Simulation summary

Q: What does r2SCAN+rVV10 with HSE06 band edges give for O substituting for S (O_S) in delta-GeS2 (32g site at (0.03, 0.01, 0.88), under growth conditions most favorable to the defect) (remark: further charges may be stable)?
A: The defect formation energy E^f for a mid-gap Fermi level is 0.52 eV.

Task: estimate the HSE06 result for Y3Li2Ag [P4/mmm, #123].
Answer: electronic density of states near the Fermi level (within about 0.2 eV) 0.646 states/eV per atom

Task: estimate the r2SCAN+rVV10 result for the neutral Ge vacancy (V_Ge) in TiGeTe4 [Cmc21, #36] (germanium-rich environment).
Answer: formation energy E_f 1.06 eV

Q: What does PET-MAD-S 1.6 (machine-learned potential) give for rock-salt ZnO [Fm-3m] (-1.5% uniaxial strain along [111])?
A: The V/N is 9.6 A^3/atom.
Experimentally, unstrained ZnO (P63mc) has a volume of 11.90 Å³/atom (298 K, diffraction).

Task: estimate the r2SCAN result for GdTiTaO6 [P21/c, #14].
Answer: formation energy per atom -3.45 eV/atom

Q: What does r2SCAN with HSE06 band edges give for Fe on C's site in 4H-SiC [P63mc] (site 2a at 0 0 0.19)?
A: The (3+/2+) level relative to the valence band maximum is 0.28 eV, the (3+/2+) level's depth below the conduction band minimum is 2.86 eV, the (2+/+) level relative to the valence band maximum is 1.06 eV, the (2+/+) level's depth below the conduction band minimum is 2.08 eV, the (+/0) level relative to the valence band maximum is 1.74 eV and the (+/0) level's depth below the conduction band minimum is 1.40 eV.

Task: estimate the r2SCAN with HSE06 band edges result for Ni on Sb's site in CuNiSbS3 [P212121] (remark: further charges may be stable).
Answer: ZPL of the conduction-band-to-defect transition (initial charge state 0) 0.74 eV, relaxation energy for electron capture in charge state 0 0.23 eV, ⟨ħω⟩ (e⁻ capture, initial q = 0) 27 meV, Huang–Rhys factor (lower bound) for electron capture in the 0 charge state 8.2, classical ΔEb for nonradiative electron capture at charge 0 0.30 eV and emission peak energy for radiative electron capture in charge state 0 0.52 eV

Task: estimate the r2SCAN+rVV10 result for RbSr2US5 [Immm, #71].
Answer: average Bader volume per Rb atom 30.7 Å³, average Bader volume per Sr atom 20.2 Å³, average Bader volume per U atom 17.7 Å³ and average Bader volume per S atom 35.1 Å³